formula; symmetry; system; theory; remark; result; observed
Ba5Sr4Mg2; Pbam; -; r2SCAN; -; E_form -0.01 eV per atom; -
Sb₃Se₂; R3̄m, no. 166; on the lattice of Sb3Te2; WC; doubtful: it relaxed to a cell whose proportions differ from the given one's by over 8%; DOS near EF (about ±0.2 eV) 0.668 states/eV per atom; -
chalcopyrite BeSiN2; I-42d; V on Be's site; r2SCAN with HSE06 band edges; -; luminescence band width at 300 K for capture of an electron by the defect with charge +2 0.64 eV; -
CoNi; P3̄m1, no. 164; double counting: fixed, bands: pbesol, kelvin: 600; PBEsol+DMFT at 600 K with a fixed double counting, paramagnetic; -; "DMFT gap in the paramagnetic phase 0.0 eV; DMFT quasiparticle mass enhancement m*/mb 2.04; electronic specific heat coefficient γ per formula unit from dynamical mean-field theory 23.5 mJ/(mol K²); largest long-lived local moment along one axis in paramagnetic DMFT 0.78 μ_B; maximum root-mean-square z component of the instantaneous local moment in DMFT 1.63 μ_B"; -
KCrP₄O₁₂; C2/m, no. 12; -; r2SCAN+U; -; Cr atomic magnetic moment μ(Cr) 2.43 μ_B; -
LaRu₂Ga₂C; P4/mmm, no. 123; -; r2SCAN; -; "Vzz at the C nucleus 2.56 ×10²¹ V/m²; quadrupole asymmetry parameter for carbon 0.00"; -
AsP; P3m1, no. 156; atomically thin sheet, 2 layers; HSE06+D3(BJ); -; calculated lowest direct band-gap energy E_dir 2.297 eV; bulk AsP (alloy, Cmce): band gap = 0.23 eV (FTIR absorption)
VWN; P4/nmm; -; HSE06; -; calculated band-gap energy 0.00 eV; -
CoPt₈Cu₂; C2/m, no. 12; -; r2SCAN; -; density of states at the Fermi level 0.81 per eV per atom; -
GeAs₂O₄; P2₁/c, no. 14; N-for-O substitution (N_{O}), site 4e at 0.17 0.23 0.81, in the growth that favours it most; r2SCAN with HSE06 band edges; -; "ΔEf(q = +1) with the Fermi energy at the VBM 1.54 eV; ΔEf(q = 0) with the Fermi energy at the VBM 2.02 eV; ΔEf(q = -1) with the Fermi energy at the VBM 3.50 eV"; -
ScHf₄Co₅; P4/mmm, no. 123; -; r2SCAN; -; "Vzz at the Sc nucleus -0.72 ×10²¹ V/m²; quadrupole asymmetry parameter for scandium 0.00; Sc quadrupolar coupling magnitude 3.85 MHz; highest nuclear quadrupole resonance frequency of scandium 0.825 MHz"; -
half-Heusler TiIrAs; -; -; MS0; -; electron effective mass m* 0.20 mₑ; -